According to r2SCAN+D3(BJ), C4H8N10O8 (P-1) (pressure: 1.5 GPa) has a longest distance from O to its first shell of neighbours of 1.346 Å and a change in volume of -6.344 %.

According to r²SCAN, SrMg4Ga4 (P42/nmc) has a resistivity times mean free path along worst axis of 62.8 ×10⁻¹⁶ Ω m².

According to r²SCAN, Zr2Cu3Ga (Fmmm) has a unscreened plasma energy of free electrons of 4.29 eV, a least unscreened plasma energy over polarisations of 3.10 eV, a lowest plasmon of 14.73 eV, a plasmonic quality −ε1/ε2 at 633 nm of 0.25, a sunlight absorbed by an opaque piece of 41 % and a daylight through a 10 nm film of 27 %.

At the r²SCAN level, ZrCoSi2 (Immm) shows a reflectance (450 nm) of 47 %, a reflectance (550 nm) of 48 %, a reflectance (633 nm) of 47 % and a reflectance (650 nm) of 46 %.

At the r²SCAN level, Zr8C3ON4 (R-3m) shows a plasma frequency of 5.19 eV, a rms Fermi velocity of 7.02 ×10⁵ m/s, a resistivity times mean free path of 13.6 ×10⁻¹⁶ Ω m², a lowest plasma frequency of 4.97 eV, a highest plasma frequency of 5.61 eV and a resistivity times mean free path along best axis of 11.7 ×10⁻¹⁶ Ω m².

At the r2SCAN+D3(BJ) level, PtS2 (R-3m) (under biaxial strain of -2.4% in the (0001) plane) shows a volume of 18.9 Å³ per atom. In the lab, unstrained PtS2 (P-3m1) shows a volume of 18.26 Å³/atom (diffraction).

At the r2SCAN+rVV10 level, C12H10Cl2CuN2O5 (P-1) shows a field gradient Vzz (Cu) of -9.06 ×10²¹ V/m², a field gradient's asymmetry (Cu) of 0.02, a quadrupole coupling size (Cu) of 48.2 MHz and a highest NQR line (Cu) of 24.1 MHz.

According to r2SCAN+rVV10, ordered Rb0.5Na1.5S (C2/m) has a formation energy of -1.21 eV per atom.

According to HSE06 + SOC, electrons as charge carriers in WMo2Se4S2 (P3m1) has a Seebeck coefficient at 900 K (doping 1e+18 per cm³) of -554 μV/K, a Seebeck coefficient at 900 K (doping 1e+19 per cm³) of -361 μV/K, a Seebeck coefficient at 900 K (doping 1e+20 per cm³) of -172 μV/K and a Seebeck coefficient at 900 K (doping 1e+21 per cm³) of -89 μV/K.

According to r2SCAN + SOC, holes in CuGaTeS (Cc) (remark: The undoped crystal's own electrons and holes change the coefficient by 10 μV/K or more up to 10¹⁸ per cm³ at 900 K, and the second set's often at heavier doping and lower temperature too. Those values hang on the gap, and on giving electrons and holes the same relaxation time. r2SCAN usually makes a gap too narrow. HSE06 gives these bands a gap of 1.55 eV) has a Seebeck coefficient at 900 K (doping 1e+18 per cm³) of 597 μV/K, a Seebeck coefficient at 900 K (doping 1e+19 per cm³) of 480 μV/K, a Seebeck coefficient at 900 K (doping 1e+20 per cm³) of 296 μV/K and a Seebeck coefficient at 900 K (doping 1e+21 per cm³) of 152 μV/K.

According to r²SCAN, YCoNiB2 (I-4m2) has a mean Bader charge (Y) of 1.77 e, a mean Bader charge (Co) of -0.17 e, a mean Bader charge (Ni) of -0.23 e and a mean Bader charge (B) of -0.69 e.

At the r²SCAN level, Pd12Cu3Ag (P4/mmm) shows a states at the Fermi level per eV per atom of its element (Pd 4d) of 1.34, a states at the Fermi level per eV per atom of its element (Cu 3d) of 0.14 and a states at the Fermi level per eV per atom of its element (Ag 4d) of 0.065.